Calculated properties

At the r²SCAN level, TlAc2PuO8 (P2/m) shows a main component Vzz of the EFG tensor at Tl of -80.0 ×10²¹ V/m², a (Vxx − Vyy)/Vzz at the Tl site of 0.19, a main component Vzz of the EFG tensor at Ac of 17.1 ×10²¹ V/m² and a (Vxx − Vyy)/Vzz at the Ac site of 0.57.
At the r²SCAN level, CrFeNi₂ (P4/mmm) shows a minimum Cr–Ni interatomic distance of 2.52 Å and a minimum Fe–Ni interatomic distance of 2.52 Å.
According to HSE06, CuBSeS (Cc) has a lattice thermal conductivity along the a axis at 300 K from the Boltzmann transport equation with HSE06 of 7.22 W/m-K, a κ_lat along the b axis at 300 K from the phonon Boltzmann equation in HSE06 of 6.41 W/m-K, a c-axis lattice thermal conductivity at 300 K from the Boltzmann transport equation with HSE06 of 7.88 W/m-K, a phonon MFP at 50% of cumulative κL at 300 K from the HSE06 Boltzmann transport equation of 143.4 nm, a Tr(κL)/3 of the isotope-pure crystal at 300 K from the phonon Boltzmann equation with HSE06 of 7.32 W/m-K and a Γ_4ph/Γ_total of heat-carrying modes (300 K, BTE, HSE06) of 6.3 %.
At the r2SCAN with HSE06 band edges level, the Oᵢ defect in AsGa (under the most favorable growth conditions for the defect) (remark: further charges may be stable) shows a formation energy with the Fermi level at midgap of 2.06 eV.
According to r²SCAN, RhRu₄Ti₅ (P4/mmm) has a plasma energy of 3.81 eV, an RMS Fermi velocity of 4.50 ×10⁵ m/s, an interconnect figure of merit ρλ of 16.2 ×10⁻¹⁶ Ω m², a lowest free-carrier plasma energy of 3.17 eV, a largest intraband plasma frequency of 4.09 eV and a figure of merit ρλ along the optimal transport axis of 13.8 ×10⁻¹⁶ Ω m².
At the AM05 level, a (10-10)-oriented Co₄TaW surface (P-3m1) (film thickness 12.1 Å) shows a D(E) averaged from about 0.2 eV below to about 0.2 eV above EF of 1.407 states/eV per atom.
According to r2SCAN+rVV10, Ag₃CeI₈ (R-3m) has a density of states at the Fermi energy including spin-orbit interaction of 0.94 per eV per atom.
At the r²SCAN level, N₈TiZn₄Zr₃ (P3m1) shows an energy relative to competing phases of 22 meV/atom.
At the r²SCAN level, MgO₂₄Pt₃S₆ (R3) (temp. 300 K) shows a cubic force at classical thermal amplitudes (% of harmonic) of 13.
According to SevenNet-0 (machine-learned potential), InMg₉Sn₂ (P4/mmm) has a ΔHf of -0.10 eV atom⁻¹.
At the r²SCAN level, Ga₂Pd (Fm-3m) shows a calculated electronic band gap of 0.00 eV.
According to r²SCAN, Mo₃Nb₆Ru (P2₁/m) has a plasma energy of 5.40 eV, an RMS Fermi velocity of 5.62 ×10⁵ m/s, an interconnect figure of merit ρλ of 10.2 ×10⁻¹⁶ Ω m², a lowest free-carrier plasma energy of 5.03 eV, a largest intraband plasma frequency of 5.75 eV and a figure of merit ρλ along the optimal transport axis of 9.12 ×10⁻¹⁶ Ω m².
At the r2SCAN+rVV10 shifted to the HSE06 gap level, C₁₂HNF₁₀ (C2) shows a refractive index at 589 nm at 32° to the c axis of 1.53, a refractive index along the b axis at 589 nm of 1.77 and a refractive index at 589 nm in a direction 18° from the a axis of 1.99.
According to bond-order (force field), wurtzite TeZn (P6₃mc) (uniaxial strain ∥ [0001]: +4.5%, transverse dimensions constant) has a strain-induced change in total energy of 14.47 meV/atom and a tension-positive uniaxial stress of 3.463 GPa.
According to an estimate of Ce³⁺'s light (r2SCAN+U ΔSCF and a learned potential's force constants), CsLu₄O₈Rb₃ (R-3m) has an estimated Stokes shift of the Ce³⁺ emission of 0.30 eV and an estimated FWHM of each of the two Ce³⁺ emission bands at 300 K of 240 meV.
At the GGA-PBEsol level, Cd4SSe2Te (Cm) shows a bulk modulus B of 51 GPa.
At the HSE06 level, CuIn₂LiTe₄ (I-4) shows a calculated electronic band gap of 1.58 eV.
At the r2SCAN+U level, mawbyite (As₂Fe₂H₂O₁₀Pb) (temp. 300 K) shows a lattice thermal conductivity of 2.1 W/m-K, an isotope-pure lattice thermal conductivity (LTC) of 2.1 W/m-K, a polycrystalline lattice thermal conductivity (100 nm grain size) of 1.7 W/m-K, a lattice contribution to the thermal diffusivity of 0.84 mm²/s and a constant-volume heat capacity of 2.47 MJ/(m³ K).
According to r2SCAN shifted to the HSE06 gap, Mg₂O₈TeU (Cmmm) has a threshold energy for direct absorption of 1 per micrometer of 3.49 eV, a calculated onset energy in excess of the band gap Eg of 0.22 eV, a threshold energy for direct absorption of 10 per micrometer of 4.00 eV, a coefficient of direct absorption for 589 nm light of 0.00 per μm and a theoretical maximum power conversion efficiency of a 0.5 μm thick solar cell from direct absorption of 1.1 %.
At the r²SCAN level, the 119Sn Mössbauer spectrum of La2Ni3AlSn4 (P-4m2) shows an average isomer shift relative to CaSnO₃ or SnO₂ of 1.69 mm/s.
At the r²SCAN level, GdN₃Y₂ (P-3m1) shows a calculated electronic band gap of 0.17 eV.
At the r2SCAN with HSE06 band edges level, a film of Zr₅Si₃ on Ge(001) shows a Schottky barrier height for electrons of 0.539 eV and a Schottky barrier height for holes of 0.114 eV.
According to r²SCAN, CoIr₂Ni₅ (Pbam) has a magnitude of ms(Co) with SOC of 2.16 Bohr magnetons, a magnitude of ms(Ni) with SOC of 0.93 Bohr magnetons, a magnitude of ms(Ir) with SOC of 0.76 Bohr magnetons and a total spin moment (SOC included) of 7.97 μB per formula unit.
At the r²SCAN level, AgAu₂Ba₂ (Immm) shows a mean net atomic charge of Ba from Bader analysis of 1.24 e, a mean net atomic charge of Ag from Bader analysis of -0.43 e and a mean net atomic charge of Au from Bader analysis of -1.02 e.
At the r²SCAN level, Al₄RuY (Pmma) shows a position of the reflectivity dip of 440 nm and a reflectivity at the dip of 46 %.
At the r²SCAN level, Cd₃Hg₄SSe₆ (Cm) shows a crystallographic density Dx of 6.772 g/cm3, an average nearest-neighbor distance of 2.634 Å, a lattice parameter a of 14.37 Å, a b lattice parameter of 4.341 Å, a cell length c of 13.00 Å and an interaxial angle β in the conventional cell of 95.72 deg.
At the r²SCAN level, AuNiSb (F-43m) shows an average volume per atom of 18.3 Å³/atom.
At the HSE06+D3(BJ) level, GeMgO₃ (P2₁/m) shows a calculated lowest direct band-gap energy E_dir of 5.015 eV. Measurements on GeMgO3 (Pbca) find an optical gap of 5.68 eV (polycrystal, 295 K, diffuse reflectance).
According to GGA-PBEsol, Ga2AlAsSb2 (Imm2) has a harmonic mean of the directional hole effective masses of 0.088 m_e, a modulus of rigidity (Hill average) of 33.73 GPa, an aggregate Young's modulus Y (VRH) of 84.68 GPa, a Poisson's ratio νH in the Hill approximation of 0.255 and a Vickers hardness HV from an empirical formula of 5.092 GPa.
At the r²SCAN level, Ni₉Sn₂W (P4/mmm) shows an unscreened intraband plasma energy of 2.53 eV, a smallest eigenvalue of the unscreened plasma frequency tensor of 2.03 eV, an energy of the lowest plasmon mode of 16.34 eV, a localized surface plasmon resonance quality factor −ε1/ε2 at 633 nm of 0.30, an opaque-surface solar absorptance α_sol of 37 % and a visible light transmission (VLT) through a 10 nm film of 19 %.
According to r²SCAN, HfWB2 (Amm2) has a ⟨V_Bader⟩(Hf) of 11.6 Å3, a ⟨V_Bader⟩(W) of 15.3 Å3 and a ⟨V_Bader⟩(B) of 9.3 Å3.
According to r2SCAN with HSE06 band edges, the Hᵢ defect in AlInN₂ (Pmc2₁) has a transition level ε(+/0) measured from the VBM of 2.48 eV and a transition level ε(+/0) measured down from the CBM of 0.03 eV.